DFT results

At the a learned potential, harmonic, on a structure that the potential relaxed and DFT didn't level, Tl2SrF4 in I4/mmm shows a first phononic band gap edge ratio from a machine-learned interatomic potential (upper/lower, 1 when there is no gap) of 1, a ZPE (MLIP) of 31.2 meV per atom and a vibrational entropy at 298 K from a machine-learning potential of 254.1 J/(mol K).
At the a learned potential, harmonic, at constant volume, on a structure that the potential relaxed and DFT didn't level, rhombohedral Re6Sn3As11 in R3m (element: Sn) shows a constant-volume heat capacity C_V at 298 K (MLIP, harmonic approximation) of 464 J/(mol K).
According to PBEsol, quasi-harmonic to first order, at constant pressure, with the electrons' part, if any, cubic Li3In in Fm-3m has a constant-pressure heat capacity at 300 K calculated with PBEsol of 93.6 J/(mol K).
At the a learned potential, harmonic, on a structure that the potential relaxed and DFT didn't level, KAgSe in P213 (element: K) shows a first phononic band gap edge ratio from a machine-learned interatomic potential (upper/lower, 1 when there is no gap) of 1.17, a ZPE (MLIP) of 20.1 meV per atom, a vibrational entropy at 298 K from a machine-learning potential of 136.2 J/(mol K), an average vibrational frequency of K from a machine-learning potential of 112 cm-1 and a one-dimensional root-mean-square displacement of potassium at 298 K (MLIP) of 0.173 Å.
At the PET-OMAD-S (machine-learned potential) level, cubic YRh3C in Pm-3m shows a lowest zone-center optical phonon frequency (negative if imaginary) of 133.0 cm-1, an average linear CTE at 300 K of 8.447 ppm/°C, a mode-averaged Grüneisen parameter at T = 300 K of 1.965, a C_p at 300 K of 112.75 J/(mol K) and an entropy at 298.15 K of 150.15 J/(mol K).
When CsH (Fm-3m) is measured, the heat capacity is 40.6 J/(mol K) (298 K). At the GGA-PBEsol level, rocksalt CsH in Fm-3m (remark: doubtful) shows an average linear CTE at 300 K of 36.16 ppm/°C, a mode-averaged Grüneisen parameter at T = 300 K of 1.023, a C_p at 300 K of 41.40 J/(mol K) and an entropy at 298.15 K of 72.18 J/(mol K).
In experiments on BeCl2 (α), the heat capacity is 64.9 J/(mol K) (single crystal, 298 K) and the standard entropy is 82.7 J/(mol K) (single crystal, 298 K). At the GGA-PBEsol level, trigonal BeCl2 in P3121 shows a lowest zone-center optical phonon frequency (negative if imaginary) of 51.17 cm-1, a linear thermal expansion coefficient perpendicular to the c axis at 300 K of 30.76 ppm/°C, a mode-averaged Grüneisen parameter at T = 300 K of 0.866, a C_p at 300 K of 62.94 J/(mol K) and an entropy at 298.15 K of 80.64 J/(mol K).
According to GGA-PBEsol, monoclinic Na3ScIn2S6 in C2/m has a mean electronic dielectric constant ε_∞ of 6.211, an average linear CTE at 300 K of 17.52 ppm/°C, a mode-averaged Grüneisen parameter at T = 300 K of 1.435, a C_p at 300 K of 285.4 J/(mol K), an entropy at 298.15 K of 377.4 J/(mol K) and a mean long-wavelength refractive index of 2.492.
As measured, NaO4Re (I41/a) has a heat capacity of 133.89 J/(mol K) (298 K) and a standard entropy of 151.5 J/(mol K) (298.15 K, literature value quoted from the National Bureau of Standards tables). According to GGA-PBEsol, tetragonal NaO4Re in I41/a has a lowest zone-center optical phonon frequency (negative if imaginary) of 72.62 cm-1, an average linear CTE at 300 K of 41.88 ppm/°C, a mode-averaged Grüneisen parameter at T = 300 K of 1.597, a C_p at 300 K of 120.96 J/(mol K) and an entropy at 298.15 K of 154.38 J/(mol K).
According to GGA-PBEsol, hexagonal MoAl5 in P6322 has a lowest zone-center optical phonon frequency (negative if imaginary) of 148.7 cm-1, an average linear CTE at 300 K of 10.32 ppm/°C, a linear thermal expansion coefficient perpendicular to the c axis at 300 K of 10.78 ppm/°C, a linear thermal expansivity along c at 300 K of 9.404 ppm/°C, a mode-averaged Grüneisen parameter at T = 300 K of 1.628 and a C_p at 300 K of 134.22 J/(mol K).
As measured, TiNi2Sn (cubic full Heusler, Fm-3m) at ambient pressure has a linear thermal expansion coefficient of 13.3 10⁻⁶/K (295 K, dilatometry). At the GGA-PBEsol level, L21 TiNi2Sn (at 4 GPa) shows a lowest zone-center optical phonon frequency (negative if imaginary) of 126.3 cm-1, an average linear CTE at 300 K of 15.32 ppm/°C, a mode-averaged Grüneisen parameter at T = 300 K of 2.991, a C_p at 300 K of 99.88 J/(mol K) and an entropy at 298.15 K of 145.12 J/(mol K).
According to PET-OMAD-S (machine-learned potential), tetragonal IrRhAl2 in P4/mmm has an average linear CTE at 300 K of 8.821 ppm/°C, a mode-averaged Grüneisen parameter at T = 300 K of 1.982, a C_p at 300 K of 90.60 J/(mol K) and an entropy at 298.15 K of 105.00 J/(mol K).
According to a learned potential, harmonic, on a structure that the potential relaxed and DFT didn't, monoclinic RbTe4 in P21/c has a ZPE (MLIP) of 15.4 meV per atom and a vibrational entropy at 298 K from a machine-learning potential of 258.0 J/(mol K).
According to PET-OMAD-S (machine-learned potential), tetragonal CSi5 in I-4m2 has a lowest zone-center optical phonon frequency (negative if imaginary) of 131.8 cm-1, an average linear CTE at 300 K of 1.436 ppm/°C, a mode-averaged Grüneisen parameter at T = 300 K of 0.254, a C_p at 300 K of 112.92 J/(mol K) and an entropy at 298.15 K of 106.20 J/(mol K).
As measured, Mg2Ge (Fm-3m) at ambient pressure has a linear thermal expansion coefficient of 15 10⁻⁶/K (300 K, quoted from Chung et al.), a Grüneisen parameter of 1.38 (high-temperature value, thermal expansion), a heat capacity of 16.62 cal/(mol K) (298 K) and a standard entropy of 86.7 J/(mol K) (298 K). At the GGA-PBE level, cubic Mg2Ge (at 1.5 GPa) shows a lowest zone-center optical phonon frequency (negative if imaginary) of 220.8 cm-1, an average linear CTE at 300 K of 14.44 ppm/°C, a mode-averaged Grüneisen parameter at T = 300 K of 1.366, a C_p at 300 K of 70.44 J/(mol K) and an entropy at 298.15 K of 88.14 J/(mol K).
At the GGA-PBEsol level, cubic Ag3Ir in Pm-3m shows an average linear CTE at 300 K of 12.48 ppm/°C, a mode-averaged Grüneisen parameter at T = 300 K of 2.395, a C_p at 300 K of 101.08 J/(mol K) and an entropy at 298.15 K of 158.60 J/(mol K).
According to PET-OMAD-S (machine-learned potential), cubic RbK3Cl4 in Pm-3m has an average linear CTE at 300 K of 40.29 ppm/°C, a mode-averaged Grüneisen parameter at T = 300 K of 1.668, a C_p at 300 K of 206.88 J/(mol K) and an entropy at 298.15 K of 351.84 J/(mol K).
According to a learned potential, quasi-harmonic to first order, at constant pressure, without any electrons' part, on a structure that the potential relaxed and DFT didn't, cubic PrNi4In in F-43m has a MLIP-predicted specific heat at constant pressure at 300 K of 145.8 J/(mol K).
At the PBEsol, harmonic level, rhombohedral MgNi(CO3)2 in R-3 shows a top-to-bottom frequency ratio of the lowest-lying gap in the PBEsol phonon spectrum (1 when there is no gap) of 1.55, a harmonic ZPVE at the GGA-PBEsol level of 107.4 meV per atom, a PBEsol vibrational entropy S_vib at 298 K of 136 J/(mol K) and a constant-volume heat capacity at 298 K (PBEsol, harmonic approximation) of 152 J/(mol K).
At the a learned potential, harmonic, on a structure that the potential relaxed and DFT didn't level, cubic ZrB12 in Fm-3m (element: Zr) shows a first phononic band gap edge ratio from a machine-learned interatomic potential (upper/lower, 1 when there is no gap) of 1.21, a ZPE (MLIP) of 119.7 meV per atom, a vibrational entropy at 298 K from a machine-learning potential of 116 J/(mol K), an average vibrational frequency of Zr from a machine-learning potential of 140 cm-1 and a one-dimensional root-mean-square displacement of zirconium at 298 K (MLIP) of 0.067 Å.
At the r2SCAN, harmonic level, SrPtSi in P213 shows an upper bound over lower bound of the lowest forbidden phonon frequency range (DFT-r2SCAN, 1 if there is none) of 1.43, a zero-point energy (r2SCAN) of 32.3 meV per atom and a r2SCAN phonon entropy S_ph(298 K) of 107.4 J/(mol K).
According to PET-OMAD-S (machine-learned potential), AgAl in P-3m1 has a lowest zone-center optical phonon frequency (negative if imaginary) of 50.10 cm-1, an average linear CTE at 300 K of 21.02 ppm/°C, a linear thermal expansion coefficient perpendicular to the c axis at 300 K of 38.02 ppm/°C, a linear thermal expansivity along c at 300 K of -12.98 ppm/°C, a mode-averaged Grüneisen parameter at T = 300 K of 2.588 and a C_p at 300 K of 49.44 J/(mol K).
According to a learned potential, harmonic, on a structure that the potential relaxed and DFT didn't, tetragonal Lu5YCu4 in P4/mmm (element: Y) has a first phononic band gap edge ratio from a machine-learned interatomic potential (upper/lower, 1 when there is no gap) of 1, a ZPE (MLIP) of 18.5 meV per atom, a vibrational entropy at 298 K from a machine-learning potential of 448 J/(mol K), an average vibrational frequency of Y from a machine-learning potential of 110 cm-1 and a one-dimensional root-mean-square displacement of yttrium at 298 K (MLIP) of 0.099 Å.
According to r2SCAN, harmonic, Cs2KTiF6 in I4/mmm has an upper bound over lower bound of the lowest forbidden phonon frequency range (DFT-r2SCAN, 1 if there is none) of 1.14, a zero-point energy (r2SCAN) of 35.9 meV per atom and a r2SCAN phonon entropy S_ph(298 K) of 356 J/(mol K).